Computed values

[r²SCAN+rVV10] TlErS₂(0001)/hexagonal molybdenum ditelluride (0001) stack: work of separation = 0.191 J/m², shortest distance across = 3.67 Å, interface dipole = -0.0530 eV
[r²SCAN] bixbyite Y₂O₃: field gradient Vzz (O) = 1.39 ×10²¹ V/m², field gradient's asymmetry (O) = 0.53, quadrupole coupling size (O) = 0.859 MHz, highest NQR line (O) = 0.245 MHz
[r²SCAN] NaLuSiO₄ (Pnma, no. 62): highest phonon frequency = 1068 cm-1, highest longitudinal phonon frequency at gamma = 1068 cm-1, mean phonon frequency = 409 cm-1, Debye temperature of the mean phonon frequency = 785 K, widest phonon gap = 171 cm-1, zero point energy = 76.1 meV/atom
[r²SCAN] AgMg₃Se₄ (Pm3̄m, no. 221): wavelength (dip in reflectance) = 550 nm, reflectance (dip in reflectance) = 7 %
[HSE06+D3] C7H5Br2NO2 (P-1): volume = 12.6 Å³/atom [expt.: volume = 12.35 Å³/atom (293 K, diffraction)]
[r²SCAN+rVV10] (ZnO)₀.₇₄(HfO₂)₀.₁₅(SnO₂)₀.₁₁ glass (remark: a learned potential made the glass; this method failed its lab check; its conductivities tend to be low): Allen-Feldman thermal conductivity (100 K) = 0.459 W/(m K), Allen-Feldman thermal conductivity (150 K) = 0.598 W/(m K), Allen-Feldman thermal conductivity (200 K) = 0.694 W/(m K), Allen-Feldman thermal conductivity (250 K) = 0.761 W/(m K), Allen-Feldman thermal conductivity (400 K) = 0.861 W/(m K), Allen-Feldman thermal conductivity (500 K) = 0.891 W/(m K)
[r²SCAN] BaAg₂Ga₂ (P4/nmm, no. 129): bulk modulus = 55 GPa
[r²SCAN + SOC] SrCd₂P₂ (P3̄m1, no. 164), hole carriers: highest power factor over relaxation time (300 K) = 9.9 ×10¹⁰ W/(m K² s), highest power factor over relaxation time (600 K) = 29 ×10¹⁰ W/(m K² s), highest power factor over relaxation time (900 K) = 51 ×10¹⁰ W/(m K² s)
[r²SCAN+U] CrTiAsO₆ (P3̄1c, no. 163): formation energy = -2.24 eV/atom
[r²SCAN] LaGe (Cmcm, no. 63): shear modulus = 41 GPa, Young's modulus = 102 GPa
[PBEsol] Ga₃P₂As (Pmm2, no. 25): lowest optical phonon at the zone centre (negative if imaginary) = 62.73 cm⁻¹, mean lattice thermal conductivity at 300 K = 35.25 W/(m K), mean lattice thermal conductivity at 300 K with a single isotope of each element = 36.10 W/(m K)
[r²SCAN] La₂Pd₆B (R3̄m, no. 166): plasma frequency = 3.07 eV, rms Fermi velocity = 5.13 ×10⁵ m/s, resistivity times mean free path = 28.8 ×10⁻¹⁶ Ω m², lowest plasma frequency = 2.75 eV, highest plasma frequency = 3.22 eV, resistivity times mean free path along best axis = 25.2 ×10⁻¹⁶ Ω m²
[r²SCAN + SOC] Cs2NiF6 (Fm-3m): valence split off energy = 0.021 eV, valence spin splitting = 0.00 meV, valence spin splitting coefficient α = 0.00 eV Å, conduction spin splitting = 0.00 meV, conduction spin splitting coefficient α = 0.00 eV Å
[HSE06] ThFeAsN (P4/nmm, no. 129): computed band gap = 1.02 eV
[HSE06 + SOC] Zn₀.₁₈₇₅Cd₀.₈₁₂₅Se₀.₇₅Te₀.₂₅/Hg₀.₂₅Mg₀.₇₅Se heterojunction, strained to ZnTe (110): electron barrier from the first layer into the second = 0.133 eV, hole barrier from the first layer into the second = 0.647 eV, computed first layer's gap = 1.263 eV, computed second layer's gap = 2.043 eV
[r²SCAN] Gd₆WO₁₂ (R3̄, no. 148), V(W) (q = 0), W-rich: unrelaxed formation energy = 19.52 eV, change of net moment = 0.0 μB
[r²SCAN] YPd2As2 (P4/nmm): computed band gap = 0.00 eV
[r²SCAN] Nb₂V₄W₅ (P1̄, no. 2): reflectance (450 nm) = 55 %, reflectance (550 nm) = 57 %, reflectance (633 nm) = 59 %, reflectance (650 nm) = 59 %
[r²SCAN] LaCu4Ge2 (Cmmm): volume = 16.3 Å³/atom
[r²SCAN] ZrPtGe (F4̄3m, no. 216), for T = 300 K: frequency below which heat is carried in 100 nm grains (50%) = 82 cm-1, frequency below which heat is carried in 100 nm grains (90%) = 162 cm-1
[r²SCAN+U] AlWO4 (P21/c), (011) surface: surface energy = 1.52 J/m2
[r²SCAN+rVV10] La₃HfBi₅ (P6₃/mcm, no. 193): permittivity at 633 nm (ε1) = 8.9, permittivity at 633 nm (ε2) = 21
[r²SCAN+rVV10] Im-3m K(110) on C2/c Bi2Se3O10(100) (remark: this method failed a lab check: work of separation): work of separation = 1.97 J/m²
[r²SCAN with HSE06 band edges] Cs₂SO₄ (Pnma, no. 62), Liᵢ, Δμ at the growth limit of lowest defect ΔH_f (remark: further charges may be stable): formation energy with Fermi level at valence band top (charge +1) = -2.52 eV, formation energy with Fermi level at valence band top (charge 0) = 2.41 eV
[r²SCAN] W7Al (Im-3m) (remark: the magnetic order is undecided): magnetic moment = 0.04 μB/atom
[r²SCAN+rVV10] K₂NaGaAs₂ (Ibam, no. 72): bulk over shear modulus = 1.63, longitudinal sound speed = 3.76 km/s, transverse sound speed = 2.19 km/s, mean sound speed = 2.43 km/s, Debye temperature = 241 K, minimum lattice thermal conductivity = 0.51 W/(m K)
[r²SCAN with HSE06 band edges] defect chalcopyrite HgAl₂Se₄ (I4̄, no. 82), Se(Al), Wyckoff site 2b, x = 0, y = 0, z = 0.5 (remark: further charges may be stable): transition level above valence band (+1/0) = 1.23 eV, transition level below conduction band (+1/0) = 1.18 eV, transition level above valence band (0/-1) = 1.62 eV, transition level below conduction band (0/-1) = 0.79 eV
[r²SCAN] GdPS (Pnma, no. 62): mean phonon frequency (Gd) = 112 cm-1, mean phonon frequency (P) = 268 cm-1, mean phonon frequency (S) = 248 cm-1
[r²SCAN+rVV10] CsLuZnTeSe₂ (Cmcm, no. 63): energy above hull = 27 meV/atom, cohesive energy = 3.97 eV/atom, density = 5.73 g/cm³, formation energy with spin-orbit coupling = -1.473 eV/atom
[r²SCAN+rVV10] HfO₂–TiO₂ glass (54 mol% HfO₂, 46 mol% TiO₂) (remark: a learned potential made the glass): electronic dielectric constant = 4.90, static dielectric constant = 24.1
[r²SCAN] In₃GaAs₃P (P4/mmm, no. 123), -1.2% biaxial strain parallel to (001): strain normal to the (001) plane = 0.677 %
[MACE-MPA-0 (machine-learned potential)] LiLa₂AuO₂Te₂ (P4̄m2, no. 115): volume = 21.8 Å³/atom